First-principles data

tetragonal K₂PtCl₄(111) on a tetragonal ThSiO₄(110) substrate | r²SCAN+rVV10 with HSE06 band edges | valence band offset of the film with respect to the substrate 1.78 eV | conduction band offset of the film with respect to the substrate -1.95 eV
Ca3CdO4 (Pmmn) | phonons at Γ and the response to a field (r²SCAN) | ε_s (AMSET input) 9.3 | effective polar-mode energy E_po 65 meV
PdAu₂Al₂ (Cmc2₁, orthorhombic) | r²SCAN | bare Drude plasma energy 5.84 eV | lowest principal unscreened plasma frequency 4.50 eV | first (lowest) plasmon energy 15.37 eV | −ε′/ε″ (633 nm) 0.25 | solar absorptance of an opaque sample 34 % | luminous transmittance of a 10 nm thick film 25 %
caesium lead iodide (CsPbI₃) (R3̄c, rhombohedral) | DD-RSH-CAM | theoretical E_g^dir 2.599 eV
LaCu4P3 (P4/nmm) | r²SCAN | volume per atom 15 Å³/atom [measured: volume 15.40 Å³/atom (90 K, diffraction)]
Nb2RhSe6 (C2/m) | r²SCAN+rVV10 | reflectance at 450 nm 38 % | reflectance at 550 nm 35 % | reflectance at 633 nm 38 % | reflectance at 650 nm 39 %
Ti₅NiSb₂ (I4/mcm, tetragonal) | r²SCAN | magnitude of m_s(Ni) with SOC 0.37 Bohr magnetons | total spin mag. moment incl. SO coupling 2.50 μB per formula unit
Al4P2AsSb (R3m) | AK13 | hole eff. mass (directional harmonic avg.) 0.344 m₀
cubic BN(110) on top of orthorhombic Ag₂SiO₃(011) | r²SCAN+rVV10 | work of separation (WoS) 1.28 J/m² | shortest distance across the interface 1.53 Å | interfacial dipole energy 1.98 eV
YPt2Si2 (Fmmm) | r²SCAN | ε_1 at 633 nm -0.67 | ε_2 at 633 nm 15
CaPu2I6 (C2/m) | r²SCAN+rVV10 | bandgap calculated with spin–orbit coupling (SOC) 0.00 eV
K2Zn(NH2)4 (P-1), (100) surface, ending in 3 H (out of 4 H) over half a plane of N, N, H (out of 4 H) and Zn | r²SCAN | surface energy γ 0.2 J/m²
VMnNi₂ (P4/mmm, tetragonal) | r²SCAN with spin–orbit coupling | magnetization due to electron spin 0.46 T
Sr(OH)2·H2O (Pmc21) | r²SCAN+rVV10 | vibrational free energy at 50 K 180 meV/atom | vibrational free energy at 100 K 179 meV/atom | vibrational free energy at 200 K 171 meV/atom | vibrational free energy at 298 K 159 meV/atom | vibrational free energy at 600 K 93 meV/atom | vibrational free energy at 1000 K -38 meV/atom
KPtPaS₃ (Cmcm, orthorhombic) | r²SCAN | electron effective mass along a 3.8 m₀
V₂Co₃Zn₂ (R3̄m, rhombohedral) | r²SCAN | modulus of rigidity (G) 67.4 GPa | Young's modulus of elasticity 178 GPa | transverse contraction ratio 0.32 | density ρ 7.76 g/cm3 | bulk modulus B 165 GPa | universal anisotropy index A^U 0.52